Computed values

## Pd₂Fe₂TiHf₂As₄ [Pm, #6]
r2SCAN results
Ti magnetic moment: -0.25 μ_B

## GaB₂N₂P [I4̄m2, #119]
LDA results
direction-averaged hole mass mh (harmonic mean): 0.331 m_0

## Zn₄IrMg [P6/mmm, #191], recoil-free γ-ray resonance absorption by iridium-193
r2SCAN results
isomer shift (IS) at the Ir site relative to Ir metal: -0.72 mm/s

## PdCs₂I₂Br₄ [I4/mmm, #139]
r2SCAN+rVV10 results
rms displacement of Cs along c at 298 K: 0.158 Å
square root of the mean-square displacement (MSD) of Cs along an axis normal to c at 298 K: 0.189 Å
rms displacement of Pd along c at 298 K: 0.129 Å
square root of the mean-square displacement (MSD) of Pd along an axis normal to c at 298 K: 0.127 Å
rms displacement of I along c at 298 K: 0.146 Å
square root of the mean-square displacement (MSD) of I along an axis normal to c at 298 K: 0.169 Å

## CuRbBr₃ [I4/mmm, #139]
r2SCAN+rVV10 results
B/G: 2.77
longitudinal sound velocity vL: 2.58 km/s
transverse wave speed cT: 1.27 km/s
average sound speed v_avg: 1.43 km/s
Debye temp.: 140 K
amorphous limit of the lattice thermal conductivity: 0.31 W m-1 K-1

## Sc₄SeS₂(001) surface [Cmcm, #63]
r2SCAN+rVV10 results
work function: 3.30 eV

## Zn₅Ni₆Si [Immm, #71]
r2SCAN results
computed energy band gap: 0.00 eV

## LaₓY₁₋ₓVO₃ (x = 0.625) [P2₁/c, #14], randomly mixed alloy
r2SCAN+U results
average sphere-integrated spin moment magnitude per V atom: 1.49 μ_B

## AgKN₂S₆ [R3m, #160]
r2SCAN+SOC results
density of states N(E) averaged over approximately EF ± 0.4 eV: 0.350 states/eV per atom

## CuPt₂Fe(110) surface [I4/mmm, #139]
r2SCAN results
γ_surf: 2.28 J/m²

## Mo₄VNb₃ [Pmmm, #47]
r2SCAN results
mean Bader charge on niobium atoms: 0.56 e
mean Bader charge on vanadium atoms: 0.67 e
mean Bader charge on molybdenum atoms: -0.58 e

## AuCu₅ [C2/m, #12], fixed Cu₅In cell
PET-MAD-S 1.6 (machine-learned potential) results
lowest ω_opt(Γ) (< 0 if imaginary): 85.66 1/cm

## Rh₂ScSi₂(101) surface [I4/mmm, #139], Rh-terminated, with Si beneath and, on the other side, Sc-terminated, with Rh beneath
r2SCAN results
mean surface energy γ: 2.11 J/m²
mean tensile surface stress τ (in-plane average): 0.8 N/m

## Cu₃HoBa₂O₇ [Pmmm, #47]
r2SCAN results
Ba-5d N(EF) per eV per Ba atom: 0.015
Ho-5d N(EF) per eV per Ho atom: 0.009
Cu-3d N(EF) per eV per Cu atom: 0.32
O-2p N(EF) per eV per O atom: 0.19

## Pt₈La₂Ge [Amm2, #38]
r2SCAN results
plasma energy ħω_p: 3.83 eV
root-mean-square Fermi velocity: 5.06 ×10⁵ m/s
electrical resistivity times electron MFP: 17.8 ×10⁻¹⁶ Ω m²
minimum plasma frequency: 3.09 eV
maximum plasma frequency: 4.57 eV
ρλ along the most favorable axis: 12.6 ×10⁻¹⁶ Ω m²

## LiGeSbTe3 [Cm]
r2SCAN+rVV10 results
volume: 27.8 A^3/atom

## Al₂Se₃ [Cc, #9]
r2SCAN results
magnetic moment: 0.00 μB per atom

## wurtzite ZnO [P6₃mc, #186], Na on the Zn site, optimal growth conditions for forming the defect
r2SCAN with HSE06 band edges results
remark: further charges may be stable
E_form (EF at midgap): 1.03 eV

## ScIr2O6 [P-31m]
r2SCAN results
3d-projected electron count per Sc site in the occupied bands: 1.1
scandium 3d band centre (filled states only, Fermi level at zero): -4.28 eV
5d-projected electron count per Ir site in the occupied bands: 6.5
iridium 5d band centre (filled states only, Fermi level at zero): -3.92 eV
2p-projected electron count per O site in the occupied bands: 4.9
oxygen 2p band centre (filled states only, Fermi level at zero): -4.45 eV

## Cs4NaAu3 [Pmm2]
r2SCAN results
Au-5d N(EF) per eV per Au atom: 0.006

## MgS0.5Se0.5/In0.9375Al0.0625As0.5P0.5 on InP(110)
HSE06 + spin-orbit coupling results
Ev(MgS₀.₅Se₀.₅) - Ev(In₀.₉₃₇₅Al₀.₀₆₂₅As₀.₅P₀.₅): -1.83 eV
computed Eg(MgS₀.₅Se₀.₅): 3.65 eV
computed Eg(In₀.₉₃₇₅Al₀.₀₆₂₅As₀.₅P₀.₅): 0.998 eV

## BaZrP2 [R-3m]
PBEsol results
K0: 77 GPa

## AuFe₁₃Pr₆ [I4/mcm, #140]
r2SCAN results
total magnetic moment without the 4f contribution: 0.00 μB per formula unit

## Y5Ni2Bi [I4/mcm]
r2SCAN results
mean on-site force constant Φii of Y: 73 N/m
mean on-site force constant Φii of Ni: 53 N/m
mean on-site force constant Φii of Bi: 83 N/m

## half-Heusler NiYSb, (001) biaxial strain, ε = -1.2%
PET-MAD-S 1.6+D3(BJ) (machine-learned potential) results
remark: doubtful
average lattice thermal conductivity at 300 K: 8.634 W m-1 K-1
basal-plane (⊥ c) lattice thermal conductivity at T = 300 K: 8.862 W m-1 K-1
c-axis κ_lat at 300 K: 8.178 W m-1 K-1
average κL at 300 K (isotopically pure): 8.843 W m-1 K-1
observed: unstrained NiYSb (F-43m): thermal conductivity 2.3 W/(m K) (300 K, lattice part)

## CaCrAs2O7 [P21/c]
r2SCAN+U results
effective mass of electrons: 0.53 m_0

## Au₂Ba(101̄1) surface [P6/mmm, #191], Au-terminated, with Ba beneath
r2SCAN results
outward displacement of the outermost Au atoms relative to the slab centre: -0.24 Å

## AlMnSbS [R3m, #160]
SCAN results
remark: not the ground state
computed energy band gap: 0.61 eV

## Rh2GeP [Pmc21]
r2SCAN results
Rh–P nearest-neighbor distance: 2.30 Å
Rh–Ge nearest-neighbor distance: 2.44 Å

## VFe2Pt [P4/mmm]
r2SCAN results
ΔEf: -0.32 eV atom⁻¹

## NbTiGe₂Si₂ [C2, #5]
MACE-MPA-0 (machine-learned potential) results
volume: 15.3 A^3/atom

## alpha-Al₂O₃ [R3̄c, #167], C on the O site paired with C on the O site
PBE0 results
remark: C_O–C_O(-4) may not be converged; a level of C_O–C_O may be missing
(4-/2-) thermodynamic transition level above the valence band edge: 6.46 eV